DFT results

- monoclinic Pb₇Sn₈NbTe₁₆ in Cm, monoclinic: r2SCANh cell volume per atom 33.6 Å³ per atom
- rhombohedral ordered Cd₀.₂₅Mg₀.₇₅S₀.₇₅Se₀.₂₅ in R3m, rhombohedral: PET-OMat-S (machine-learned potential) cell volume per atom 24.8 Å³ per atom
- orthorhombic ordered ScSbSe₁.₅Te₁.₅ in Imm2, orthorhombic: r2SCAN cell volume per atom 28.3 Å³ per atom
- monoclinic Rb₃TbAc₂Se₆ in C2/m, monoclinic: r2SCAN+rVV10 cell volume per atom 34.0 Å³ per atom
- ZrGeTe in P4/nmm: PBEsol cell volume per atom 21.1 Å³ per atom [experimental value: volume = 21.42 Å³/atom (diffraction)]
- orthorhombic NH₃SO₃ in Pbca, orthorhombic: r2SCAN+rVV10 cell volume per atom 9.1 Å³ per atom
- KCd2Hg2As3 in R-3m: r2SCAN cell volume per atom 27.1 Å³ per atom
- orthorhombic MnFeB₂ in Amm2, orthorhombic: HSE06 cell volume per atom 8.5 Å³ per atom
- trigonal AgLi₂IrH₆ in P-3m1, trigonal: HSE06 cell volume per atom 10.8 Å³ per atom
- trigonal Ba₃BiFe₂O₈ in P-3m1, trigonal: r2SCAN+U cell volume per atom 16.7 Å³ per atom
- Hf2TaC in P-3m1: r2SCAN cell volume per atom 16.8 Å³ per atom
- orthorhombic BaZn₂O₃ in Immm, orthorhombic: r2SCAN cell volume per atom 13.3 Å³ per atom
- orthorhombic Be₄Po₃Se in Pmn2₁, orthorhombic: HSE06+D3 cell volume per atom 21.6 Å³ per atom
- hexagonal YCdZn in P-62m, hexagonal: r2SCAN cell volume per atom 21.8 Å³ per atom
- triclinic BaCu₄N₂ in P-1, triclinic: r2SCAN cell volume per atom 14.8 Å³ per atom
- monoclinic C₁₂H₁₅NO₈S in P2₁, monoclinic: r2SCAN+rVV10 cell volume per atom 9.2 Å³ per atom
- Zn2In2GaGe in P1, +0.8% biaxial strain in the (001) plane: HSE06 (remark: doubtful: this method may have relaxed the cell to another structure than the given one) cell volume per atom 20.6 Å³ per atom
- PbMgPF in P4/nmm: rev-vdW-DF2 cell volume per atom 19.8 Å³ per atom
- tetragonal AuNpN in P4/nmm, tetragonal: r2SCAN cell volume per atom 18.1 Å³ per atom
- trigonal Mg₂Rh₃Bi in P-3m1, trigonal: r2SCAN cell volume per atom 16.0 Å³ per atom
- tetragonal MgZr₂Pd₃ in P4/mmm, tetragonal: r2SCAN cell volume per atom 17.8 Å³ per atom
- K2BaCdP2 in Pmc21: r2SCAN+rVV10 cell volume per atom 28.2 Å³ per atom
- rhombohedral Ac₂Ni₂Br in R-3m, rhombohedral: r2SCAN+rVV10 cell volume per atom 26.4 Å³ per atom
- orthorhombic Ag₂CuF₅ in Pbam, orthorhombic: r2SCAN+U cell volume per atom 12.1 Å³ per atom